Formula & Symmetry & Functional & Result & experimental value \\
\hline
H2Cl2O5 & Cmc21 & r2SCAN+D4 & computed least direct gap 3.90 eV & - \\
PtGa$_2$Br$_8$ & No. 12 & DFT-HSE06 & computed least direct gap 3.31 eV & - \\
KZn4AsP2 & P4/mmm, No. 123 & r2SCANh & computed least direct gap 1.14 eV; density 4.38 g/cm³; energy above competing phases 24 meV/atom & - \\
platinum(II) bromide (PtBr$_2$) & No. 166 & HSE06+D3 & computed least direct gap 2.63 eV; density 7.56 g/cm³ & PtBr2 (phase not stated): density 6.65 g/cm³ (298 K) \\
InPS$_4$ & No. 82 & DFT-HSE06 & computed least direct gap 3.61 eV & band gap 3.44 eV \\
ScHfBr$_4$F$_2$ & No. 65 & DFT-HSE06 & computed least direct gap 0.96 eV & - \\
CrTiF5 & C2/c, No. 15 & DFT-HSE06 & computed least direct gap 3.36 eV & - \\
InSn$_2$Br$_5$ & No. 140 & DFT-HSE06 & computed least direct gap 2.89 eV & - \\
SnOsS & No. 31 & DFT-HSE06 & computed least direct gap 1.62 eV & - \\
rock-salt strontium telluride & - & r2SCAN+rVV10 & computed least direct gap 2.84 eV & smallest direct gap 3.6 eV (optical spectroscopy) \\
Ra$_2$BaBr$_6$ & No. 189 & DFT-HSE06 & computed least direct gap 4.94 eV & - \\
TaOI$_2$ & No. 12 & DFT-HSE06 & computed least direct gap 1.87 eV & - \\
potassium magnesium hydride (KMgH$_3$) & No. 148 & DFT-HSE06 & computed least direct gap 4.60 eV; density 1.49 g/cm³; energy above competing phases 68 meV/atom & - \\
CuZn$_2$GaS$_4$ & No. 82 & DFT-HSE06 & computed least direct gap 2.46 eV; density 4.19 g/cm³; energy above competing phases 5 meV/atom & - \\
MgBe$_5$SiC$_4$ & No. 160 & DFT-HSE06 & computed least direct gap 1.99 eV & - \\
double perovskite Ca$_2$MnReO$_6$ & - & DFT-HSE06 & computed least direct gap 1.30 eV & - \\
Lu3AlO6 & R-3 & DFT-HSE06 & computed least direct gap 6.31 eV & - \\
CaMnAsH & R-3m & DFT-HSE06 & computed least direct gap 2.35 eV & - \\
Li$_2$TlBO$_3$ & No. 12 & DFT-r2SCAN & computed least direct gap 2.37 eV & - \\
Li$_2$ZnTiO$_4$ & No. 82 & DFT-HSE06 & computed least direct gap 6.47 eV; density 3.54 g/cm³; energy above competing phases 30 meV/atom & - \\
BiCdO2I & Cmcm & DFT-HSE06 & computed least direct gap 2.71 eV; density 7.46 g/cm³; energy above competing phases 55 meV/atom & BiCdO2I (alloy, I4/mmm): band gap 2.52 eV (nanostructure, optical absorption edge) \\
KSiBO$_4$ & No. 174 & DFT-HSE06 & computed least direct gap 6.96 eV; density 2.87 g/cm³ & - \\
ordered AuIn$_{0.5}$Al$_{0.5}$Se$_2$ & No. 23 & DFT-HSE06 & computed least direct gap 2.06 eV & - \\
alpha-cadmium diphosphide & - & DFT-HSE06 & computed least direct gap 2.46 eV & CdP2 (P43212): band gap 2.02 eV (single crystal, 293 K) \\